Computed values

compound & symmetry & system & experimental value & theory & remark & result \\
\hline
Tl3Ce3NpSe8 & R-3m & - & - & r2SCAN+rVV10 & - & in-plane (ab) electron effective mass 4.7 m_0 \\
TlGeVTe$_3$ & P2$_1$/m, #11 & - & - & r2SCAN+rVV10 & - & occupation n_6s per Tl atom 1.9; mean energy of the filled thallium 6s states measured from the Fermi level -5.66 eV; occupation n_6p per Tl atom 1.1; occupation n_4s per Ge atom 1.6; mean energy of the filled germanium 4s states measured from the Fermi level -8.21 eV; occupation n_4p per Ge atom 2.4 \\
hexagonal KLiSO$_4$ & - & - & - & r²SCAN & - & E$_{form}$ -2.05 eV/atom \\
Cm$_2$(CN$_2$)$_3$ & C2/m, #12 & - & - & r²SCAN & - & total magnetization 0.00 μB per formula unit \\
KAgO (potassium silver oxide) & I4/mmm, #139 & for T = 300 K & - & r²SCAN & - & a-axis lattice thermal conductivity of a single 100 nm grain 1.9 W/m·K; lattice contribution to the thermal conductivity along b within one grain of size 100 nm 1.9 W/m·K; intragrain lattice thermal conductivity along c for a grain size of 100 nm 1.7 W/m·K \\
Ba-Pt-Ag compound Ba$_3$PtAg & Cmmm, #65 & - & - & r²SCAN & - & reflectivity at 450 nm 25 %; reflectivity at 550 nm 33 %; reflectivity at 633 nm 49 %; reflectivity at 650 nm 50 % \\
TaS$_2$ (tantalum sulfide) & Cm, #8 & - & - & DFT-LDA & - & electronic density of states near the Fermi level (within about 0.4 eV) 0.637 states/eV per atom \\
L21 Co$_2$TiSn & - & - & - & r2SCAN + SOC & - & m$_{orb}$(Co) for M ∥ a 0.035 μ_B; m$_{orb}$(Ti) for M ∥ a -0.009 μ_B \\
SrZrGe$_2$O$_7$ & C2, #5 & - & - & r²SCAN & - & phonon free energy at 50 K 70 meV/atom; phonon free energy at 100 K 68 meV/atom; phonon free energy at 200 K 58 meV/atom; phonon free energy at 298 K 41 meV/atom; phonon free energy at 600 K -47 meV/atom; phonon free energy at 1000 K -218 meV/atom \\
ordered CaZn$_2$Ge$_{1.5}$Si$_{0.5}$ & P$\bar{4}$m2, #115 & - & - & r²SCAN & - & C$_{abs}$/V of a small sphere in water (400–700 nm) 9.4 μm²/μm³; C$_{abs}$/V of a small sphere in water (700–1350 nm) 6.6 μm²/μm³ \\
PbTi$_3$O$_7$ (lead titanium oxide) & P2$_1$/m, #11 & point defect $\mathrm{Ti_{i}}$, at the allowed chemical potentials that minimize its formation energy & - & r2SCAN with HSE06 band edges & further charges may be stable & defect formation energy at the valence band maximum (q = +4) -6.90 eV; defect formation energy at the valence band maximum (q = +3) -4.05 eV \\
orthorhombic Sb$_2$Se$_3$ & - & - & volume 27.09 Å³/atom (diffraction) & rev-vdW-DF2 & - & mean atomic volume 27.4 Å³ per atom \\